DFT results

At the r2SCAN level, Ca(OH)2 (calcium hydroxide) [No. 15] shows a field gradient Vzz (Ca) of 1.49 ×10²¹ V/m², a field gradient's asymmetry (Ca) of 0.08, a quadrupole coupling size (Ca) of 1.47 MHz and a highest NQR line (Ca) of 0.316 MHz. Experiment gives Ca(OH)2 (P-3m1) a quadrupole coupling of 2.56 MHz (for Ca, for ⁴³Ca, by solid-state nuclear magnetic resonance, on a powder).
At the r2SCAN level, Mg6PdPt5 [No. 65] shows a field gradient Vzz (Pd) of 7.07 ×10²¹ V/m², a field gradient's asymmetry (Pd) of 0.03, a quadrupole coupling size (Pd) of 113 MHz and a highest NQR line (Pd) of 33.9 MHz.
According to r2SCAN, Cs2SrV4O12 [No. 123] has a field gradient Vzz (Cs) of -4.30 ×10²¹ V/m², a field gradient's asymmetry (Cs) of 0.70, a quadrupole coupling size (Cs) of 0.356 MHz, a highest NQR line (Cs) of 0.072 MHz, a field gradient Vzz (Sr) of -0.57 ×10²¹ V/m² and a field gradient's asymmetry (Sr) of 0.00.
According to r2SCAN, Zr2ZnIn5 [Pbam] has a field gradient Vzz (Zn) of 3.90 ×10²¹ V/m², a field gradient's asymmetry (Zn) of 0.05, a quadrupole coupling size (Zn) of 11.5 MHz and a highest NQR line (Zn) of 3.45 MHz.
According to r2SCAN, Pd7InBi2As2 [No. 12] has a field gradient Vzz (Bi) of -19.7 ×10²¹ V/m², a field gradient's asymmetry (Bi) of 0.13, a quadrupole coupling size (Bi) of 201 MHz, a highest NQR line (Bi) of 33.5 MHz, a field gradient Vzz (As) of -6.55 ×10²¹ V/m² and a field gradient's asymmetry (As) of 0.03.
According to r2SCAN, Sc6Cu2O [P21/c] has a field gradient Vzz (Cu) of 1.63 ×10²¹ V/m², a field gradient's asymmetry (Cu) of 0.81, a quadrupole coupling size (Cu) of 8.69 MHz, a highest NQR line (Cu) of 4.79 MHz, a field gradient Vzz (O) of -0.24 ×10²¹ V/m² and a field gradient's asymmetry (O) of 0.72.
According to r2SCAN, ZnIn5 [C2/m] has a field gradient Vzz (Zn) of -1.82 ×10²¹ V/m², a field gradient's asymmetry (Zn) of 0.97, a quadrupole coupling size (Zn) of 5.38 MHz and a highest NQR line (Zn) of 1.43 MHz.
According to r2SCAN, Y2CoRh [No. 123] has a field gradient Vzz (Rh) of -1.46 ×10²¹ V/m² and a field gradient's asymmetry (Rh) of 0.00.